DFT results

Formula & Symmetry & Case & observed & Functional & Electronic specific heat coefficient [mJ/(mol K²)] \\
\hline
Y$_3$Ru$_2$In & P4/mmm & - & - & PBEsol+DMFT & 8.088 \\
Ti$_4$C$_2$SnPb & P2/m & - & - & PBEsol+DMFT & 14.280 \\
ReFe$_2$Ni & P4/mmm & under an applied pressure of 2.5 GPa & - & PBEsol+DMFT & 38.788 \\
Pt$_8$NiPd & P4/m & ε$_{biax}$ = +1.6% in the (001) plane & - & PBEsol+DMFT & 45.24 \\
V3C4 & Immm & - & - & PBEsol+DMFT & 11.991 \\
Ni$_2$Ga$_2$Al & P-3m1 & ε$_{biax}$ = +1% in the (0001) plane & - & PBEsol+DMFT & 3.705 \\
ScLaRu$_2$Sn$_2$ & P4mm & - & - & PBEsol+DMFT & 9.000 \\
Ni2BiS & Pmma & sheet, 1 layer & - & PBEsol+DMFT & 6.820 \\
NbW$_4$ & C2/m & - & - & PBEsol+DMFT & 4.555 \\
WPd2Ag & P4/mmm & +0.75% biaxial strain in the (001) plane & - & PBEsol+DMFT & 4.552 \\
HfTiNbN3 & I4mm & at 4.5 GPa & - & PBEsol+DMFT & 5.268 \\
CoAg$_3$Zn$_4$ & P4/mmm & - & - & PBEsol+DMFT & 7.416 \\
Co$_2$NiCu$_2$ & C2/m & uniaxially strained by -1% along [010] & - & PBEsol+DMFT & 81.90 \\
YCo$_2$In (001) surface & Pmma & t$_{film}$ = 21.2 Å & - & PBEsol+DMFT & 34.684 \\
LaScRhSi$_2$ (100) surface & I-4m2 & t$_{film}$ = 4.2 Å & - & PBEsol+DMFT & 7.780 \\
V$_3$Mo$_2$Ru & P4/mmm & - & - & PBEsol+DMFT & 11.940 \\
PdTe2 & P-3m1 & - & Sommerfeld coefficient = 6 mJ/(mol K²) (from 0.4 to 3 K, from the normal state's heat capacity, on a single crystal) & PBEsol+DMFT & 3.525 \\
Pd$_2$PtNi$_5$ & Cmmm & - & - & PBEsol+DMFT & 114.16 \\
CrIrS & Cmcm & - & - & PBEsol+DMFT & 5.367 \\
CrWSi$_4$ & F222 & - & - & PBEsol+DMFT & 2.154 \\
Co2Cu7Sn3 & P3m1 & - & - & PBEsol+DMFT & 25.02 \\
CsCl-type FeAl & - & [001]–[110] shear strain: +1.5% & - & PBEsol+DMFT & 11.162 \\
Rh$_3$Cu$_2$ & R-3m & - & - & PBEsol+DMFT & 15.950 \\
HfNiGe & P-6m2 & - & - & PBEsol+DMFT & 3.321 \\
MoWB & P4/mbm & - & - & PBEsol+DMFT & 5.064 \\
LaNi$_2$BiSb (100) surface & P4/nmm & t$_{film}$ = 9.1 Å & - & PBEsol+DMFT & 9.535 \\
TiGaB & P-6m2 & ε$_{biax}$ = -1% in the (0001) plane & - & PBEsol+DMFT & 0.768 \\
Nb$_7$Co & Im-3m & - & - & PBEsol+DMFT & 21.288 \\
VZrInAl & P4mm & - & - & PBEsol+DMFT & 8.664 \\
MoRu$_3$ & P6$_3$/mmc & - & - & PBEsol+DMFT & 11.152 \\
Ti$_3$GaC & Pm-3m & - & - & PBEsol+DMFT & 8.485 \\
TiGe & Cmmm & keeping the TiSi lattice & - & PBEsol+DMFT & 2.418 \\